Simulation summary

formula; space group; system; functional; result; experiment
SrTiRh; P4/nmm, #129; -; DFT-r2SCAN; energy of formation -0.46 eV/atom; -
HfTe₂; P3̄m1, #164; two-dimensional (2D) nanosheet, 3 layers; PBE+D3(BJ); cleavage energy 0.55 J/m2; -
Zr₂TiTc₂; I4/mmm, #139; -; linear response in r2SCAN; electron-phonon coupling λ in r2SCAN 1.66; -
gamma-TiCu; P4/nmm; +1% biaxial strain in the (001) plane; DFT-PBE; "density of states within about 0.2 eV of the Fermi level 0.625 states/eV per atom; mean Fermi velocity 3.690 10⁵ m/s; energy relative to the unstrained cell 0.854 meV/atom; mean in-plane stress, positive in tension 1.615 GPa"; -
Rb₂MnSe₄; I4̄2d, #122; -; DFT-r2SCAN; energy of formation -0.93 eV/atom; -
CoGeF₈; P1̄, #2; -; r2SCAN+U; calculated band gap 1.16 eV; -
BaTiO₃; Amm2, #38; +2% biaxial strain in the (010) plane; DFT-PBEsol; "lowest optical phonon at the zone centre (negative if imaginary) -193.4 cm⁻¹; mean electronic relative permittivity 5.838; long-wavelength refractive index (mean over directions) 2.416"; "unstrained BaTiO3 (orthorhombic, Amm2): refractive index = 2.395 (at 589 nm, least principal value); unstrained BaTiO3 (tetragonal perovskite, P4mm): electronic permittivity = 5.3 (single crystal, ellipsometry)"
Mg₅Hg₃; P6₃/mcm, #193; -; DFT-PBE; energy of formation -0.22 eV/atom; formation enthalpy = -217 kJ/mol for Mg5Hg3, or -0.281 eV/atom (298 K, Knudsen effusion mass spectrometry)
ScTaB4; Pmmm; -1% biaxial strain in the (001) plane; DFT-PBE; "longest distance from B to its first shell of neighbours 1.816 Å; strain normal to the (001) plane 0.311 %"; -
UO₂; Immm, #71; -; DFT-r2SCAN; net moment 0.00 μB/atom; -
GaB2N2P; P3m1; -; DFT-PBE; energy of formation -0.35 eV/atom; -
Bi₃SbTe₆; Cm, #8; two-dimensional (2D) nanosheet, 1 layer; PBEsol+D3(BJ); cleavage energy 0.81 J/m2; -